Calculated properties

Bi4MnS7 (C2/m, #12); r2SCAN meta-GGA; per cent change in a-axis length for a unit-cell volume change of 1 per cent 0.31; percent change in lattice parameter b per 1% change in volume 0.21; percent change in lattice parameter c per 1% change in volume 0.48
Y3GaO6 (Cmc2_1, #36); AMSET without the carriers' screening of phonons (r2SCAN's bands fitted to HSE06's, with spin-orbit coupling); μ_n at 900 K from AMSET 7 cm2/V·s; AMSET power factor at 900 K and optimal electron doping 1.9 μW/(cm K²); n-type Seebeck coefficient S (10¹⁹ cm⁻³, 900 K, AMSET) -317 uV/K; peak dimensionless figure of merit for electron carriers at 900 K with an assumed phonon thermal conductivity κ_ph 0.15; electron mobility μ_e at 900 K along the second-highest-mobility axis (AMSET) 7 cm2/V·s; Fröhlich scattering rate for electrons in the pristine material at 900 K 486.8 per ps
Li2PaBr6 (P-31c, #163); r2SCAN+rVV10; CBM effective mass 21.00 m0
Zr2Ni2AlBi (I-42d, #122), at 600 K; r2SCAN meta-GGA; cubic anharmonicity of the forces at classical thermal amplitudes as a percentage of the harmonic term 17; percentage contribution of four-phonon processes to the scattering of heat-carrying phonons 5; percent of lattice heat conduction due to interband phonon tunneling 4
Zr4Au4AlGa3 (P-43m), +2% uniaxial strain along [001]; r2SCAN meta-GGA; atomic volume 20.7 A^3/atom
LaSnF7 (P2_1/c, #14), at 300 K; r2SCAN meta-GGA; intragrain lattice thermal conductivity along a for a grain size of 100 nm 1.3 W/(m K); b-axis lattice thermal conductivity of a single 100 nm grain 1.5 W/(m K); c-axis κ_ph within one 100 nm crystallite 1.5 W/(m K)
ZrSi2(010) [Cmcm]/MoTe2(0001) [P6_3/mmc] interface; r2SCAN+rVV10; closest atomic contact across the interface 2.88 Å; interface dipole -0.79 eV
Ba2F2ClBr (P4mm); PET-MAD-S 1.6 (machine-learned potential); average lattice thermal conductivity at 300 K 1.779 W/(m K); κ_L (⊥ c, 300 K) 2.103 W/(m K); c-axis phonon thermal conductivity κ_ph at T = 300 K 1.131 W/(m K); directionally averaged lattice thermal conductivity at 300 K without isotope scattering 1.786 W/(m K)
CsMnCl3 (R-3m, #166); r2SCAN+U+rVV10; VB1–VB2 splitting in the spin channel of the VBM 0.00 eV
AgGaAl14 (Amm2, #38); r2SCAN meta-GGA; bandwidth of hyperbolic dispersion 0.00 eV; average interband ε₂ between 800 and 2500 nm 123
3R-CuAlO2; DFT (PBE); electronic dielectric constant 5.59 [measured: electronic permittivity = 3.6 (single crystal, along c, refractive index from interference fringes)]
SrSiAs2 (I-42d); r2SCAN+rVV10; energy spacing of the two uppermost valence bands 1.38 eV
ordered Hf0.25Zr0.75Se3 (Cm, #8); MS1 (remark: doubtful: it includes the strain energy of another functional's geometry); formation energy from the elements -1.10 eV atom⁻¹
Ag3Cu3P2S8 (P1, #1), positive charge carriers (holes); r2SCAN with spin–orbit coupling; S (300 K, doping 1e+18 cm⁻³) 489 uV/K; S (300 K, doping 1e+19 cm⁻³) 295 uV/K; S (300 K, doping 1e+20 cm⁻³) 132 uV/K; S (300 K, doping 1e+21 cm⁻³) 58 uV/K
BaSnTeO6 (P-31c), at 300 K; r2SCAN meta-GGA; lattice heat conductivity 6.2 W/(m K); κ_lat without phonon-isotope scattering 6.3 W/(m K); lattice thermal conductivity κ_L for 100 nm grains 4.6 W/(m K); lattice heat diffusivity 3.2 mm²/s; volumetric heat capacity at constant volume 1.96 MJ/(m³ K); C_v-weighted anharmonic phonon linewidth as % of frequency 1.1
Pt2AgAu (P2/m, #10), +2% biaxial strain in the (001) plane, other dimensions held; EAM (force field); min. optical phonon freq. at Γ (imag. as negative) 33.27 1/cm
CuGePS (R3m), F on S's site, in the growth that favours it most; r2SCAN with HSE06 band edges; formation energy ΔE_f with the Fermi level at the center of the bandgap 1.01 eV
Ga2CrMoO6 (C2/c, #15); r2SCAN+U and HSE06; static dielectric constant 9.1
Rb4CaPu3O12 (Im-3m, #229); r2SCAN meta-GGA; Pu–O nearest-neighbor distance 1.92 Å; Ca–O nearest-neighbor distance 2.38 Å; Rb–O nearest-neighbor distance 3.04 Å
Ba2MgIrO6 (P6_3mc, #186); r2SCAN meta-GGA; bulk modulus 101 GPa
Na3SmTb2S6 (C2/m, #12); r2SCAN meta-GGA; electron DOS mass m_de 1.4 m0; conduction band effective density of states N_c at 300 K 4e+19 per cm³; energy offset of the second conduction band from the first 0.41 eV; hole effective mass m_p* 1.2 m0; DOS effective mass m*_DOS (holes) 2.5 m0; effective density of states for holes at T = 300 K 9.8e+19 per cm³
Ni5SnTe2 (I4/mmm, #139); r2SCAN+rVV10; formation energy from the elements -0.21 eV atom⁻¹
K3TlBi2S6 (C2/m, #12); r2SCAN+rVV10; formation energy relative to the convex hull 23 meV per atom; atomization energy per atom 3.27 eV atom⁻¹; theoretical density 4.91 g/cm^3; SOC-corrected formation energy -0.810 eV atom⁻¹
LaV3O9 (P2_1/m, #11); r2SCAN meta-GGA; formation energy from the elements -2.84 eV atom⁻¹